VASP (PBEsol with hybrid band edges) gives 4H-SiC, doped with 10^20.5 cm⁻³ Al and 10^17.2 cm⁻³ Sn, grown at 1950 °C with anion share 0.4 and 10^−1 bar of hydrogen (remark: hydrogen from H2 or its compound with the anion, whichever gives it the lower chemical potential; in holes, at the solubility limit) a log10 of the doping limit per cm³ of 17.09.
PBE force theorem, Monte Carlo predicts that CoRh9 in C2/m (transition: Néel) has a Néel temperature by the force theorem of 93 K.
r2SCAN+rVV10 gives ScNiAs in P-62m a volume of 15.0 Å³ per atom.
PW91 predicts that LaAlGe in P4/nmm has a volume of 23.3 Å³ per atom. In experiments on LaAlGe (I41md), the volume is 23.23 Å³/atom (diffraction).
PW91 predicts that a (110)-oriented body-centered cubic Mo surface (4.5 Å film) (remark: doubtful: it includes the strain energy of another functional's geometry) has a surface energy of 2.77 J/m². In the lab, Mo (Im-3m) shows a mean surface energy of 1.96 J/m² (solid-vapor, at the melting point).
GGA-PBEsol predicts that Ta2AgAl5 in P4/mmm (on the lattice of Ta2CuAl5) has a density of states within about 0.2 eV of the Fermi level of 0.528 states/eV per atom.
r²SCAN gives SrRuCdH6 in F-43m a density of 5.45 g/cm³, an energy above competing phases of 4 meV/atom and a cohesive energy of 2.92 eV/atom.
r2SCAN with spin-orbit coupling gives TlAsS2 in Cc a Rashba coefficient of the conduction edge in r2SCAN of 0.26 eV Å, a share of the conduction edge's spins on one axis in r2SCAN of 97 %, an overall share of the conduction edge's spins on one axis in r2SCAN of 94 % and a valley splitting of the valence edge in r2SCAN of 0.000 meV.
r2SCAN+rVV10 predicts that Li3BO3 in P6_3/m has a computed band gap of 5.82 eV.
HSE06@PBE predicts that rock-salt NaF in Fm-3m has a computed band gap of 8.51 eV. Measurements on it find a band gap of 11.6 eV (NaCl structure).
r²SCAN gives Tl2ReI6 in Fm-3m a magnetisation of 0.00 T.
G₀W₀@r2SCAN gives ZnAl2SiP4 in Pmc2_1 (start: r²SCAN) a least direct gap by G0W0 from r2SCAN of 2.68 eV and an excess of the least direct gap over the band gap by G0W0 from r2SCAN of 0.09 eV.
LAK gives a 2D form of GeBiSbTe4 in R3m (1 layer) (remark: doubtful) a surface ionization energy of 5.16 eV.
vdW-DF3-opt2 gives K2CdF4 in I4/mmm a volume of 18.2 Å³ per atom.
GGA-PBE gives Cr3OsH2 in P-6m2 a shear modulus of 146 GPa and a Young's modulus of 373 GPa.
GGA-PBE predicts that Mg3Nb6O11 in P-3m1 has a density of 5.55 g/cm³, an energy above competing phases of -31 meV/atom and a cohesive energy of 6.47 eV/atom.
GGA-PBEsol predicts that ferroelectric LiTaO3 in R3c has a computed band gap of 3.70 eV. In experiments on it, the band gap is 4.8 eV.
r²SCAN gives NaAu(IO3)4 in C2 a volume of 16.1 Å³ per atom. In the lab, NaAu(IO3)4 (P1) shows a volume of 15.52 Å³/atom (293 K, diffraction).
PET-OMat-S (machine-learned potential) gives Hf2TiCN2 in P3m1 a lowest optical phonon at the zone centre (negative if imaginary) of 96.47 cm⁻¹.
r2SCAN+rVV10 gives Sm5Mg4N7S4 in P4/mmm a volume of 16.9 Å³ per atom.
HSE gives ordered Ge0.25Si0.75 in P3m1 a computed band gap of 1.14 eV.
vdW-DF-cx gives AsP in Pnma a density of 4.35 g/cm³, an energy above competing phases of 56 meV/atom and a states at Fermi level of 0.04 per eV per atom.
rev-vdW-DF2 gives a 2D form of BN in P-6m2 (2 layers) a cleavage energy of 0.38 J/m².
rVV10 predicts that half-Heusler TiCoSb (+2.4% biaxial strain in the (001) plane, other dimensions held) has an energy relative to the unstrained cell of 18.07 meV/atom and a mean in-plane stress, positive in tension of 6.884 GPa.